First-principles data

formula, symmetry, system, functional, formation energy from the elements [eV/atom], measured
V2O3, Ibca, -, DFT (r2SCAN), -2.63, "V2O3 (hexagonal, R-3c): formation enthalpy -1218.8 kJ/mol (298 K)"
monoclinic YOF, #14, NSP calculation, r2SCANh, -4.24, "YOF (R-3m): formation enthalpy -1235 kJ/mol, or -4.266 eV/atom (powder, 298 K, oxide melt drop solution calorimetry)"
MgZn2BeTe4, I-42m, -, r2SCAN+rVV10, -0.62, -
tetragonal NbAg2KS4, #121, -, DFT (PBE), -0.71, -